First-principles data

BaPdSr<sub>2</sub> [Cmcm] by r2SCAN+rVV10 -> C44 4.7 GPa, C55 11.1 GPa, C66 10.4 GPa
BCo [Pnma], biaxially strained by +0.8% in the (001) plane by MACE-MPA-0 (machine-learned potential) -> cell volume per atom 7.8 Å^3/atom [expt.: unstrained BCo (Pnma): volume = 7.86 Å³/atom (diffraction)]